Computed values

BaSr2CaS4 in Cmmm, -3% biaxial strain in the (001) plane by HSE => theoretical lowest direct bandgap 3.096 eV, directionally averaged hole effective mass (harmonic mean) 0.537 mₑ, ΔE vs. the undeformed cell 17.15 meV atom⁻¹, direction-averaged in-plane stress σip (positive for tension) -3.416 GPa
HfSi3C4 in R3m by HSE => theoretical lowest direct bandgap 2.162 eV
pyrite-type platinum dinitride, +2.4% biaxial strain in the (001) plane by QSGW => theoretical lowest direct bandgap 1.881 eV
Sn4HfS4Se6 in P3m1 by r2SCAN+D3(BJ) => theoretical lowest direct bandgap 1.387 eV
antimony(V) chloride in P63/mmc by PBE0 => theoretical lowest direct bandgap 3.907 eV
HfZrSi2C4 in P3m1, +4.5% biaxial strain in the (0001) plane, other dimensions held by r²SCAN => theoretical lowest direct bandgap 1.409 eV
low-cristobalite gallium(III) phosphate by HSE => theoretical lowest direct bandgap 6.612 eV [measured: GaPO4 (P3121): band gap = 7.1 eV]
C16H4Br4N4 in P-1 by CAM-B3LYP+SOC => theoretical lowest direct bandgap 4.923 eV